DFT results

[revTPSS] delafossite CoPdO2 in R-3m: rigidity modulus μ of the isotropic aggregate = 84.9 GPa, E_iso = 226 GPa, Poisson coefficient ν in the isotropic approximation = 0.333, elastic modulus C11 = 329 GPa, elastic modulus C12 = 132 GPa, elastic modulus C13 = 151 GPa
[LDA] zirconium tin carbide MAX phase in P63/mmc, #194: rigidity modulus μ of the isotropic aggregate = 89.9 GPa, E_iso = 224 GPa, Poisson coefficient ν in the isotropic approximation = 0.247, elastic modulus C11 = 253 GPa, elastic modulus C12 = 73.4 GPa, elastic modulus C13 = 105 GPa [experiment: Young's modulus 178 GPa]